DFT results

crystal	space group	method	result	observed
CaMg2Bi2	P-3m1	GLLB-SC	hole effective mass (harmonic mean over directions) 0.165 m0	hole mass = 0.46 m_e (single crystal, density-of-states mass from room-temperature Seebeck and Hall data)
KAlTe2	C2/c	r²SCAN	V/N 37.2 A^3/atom	-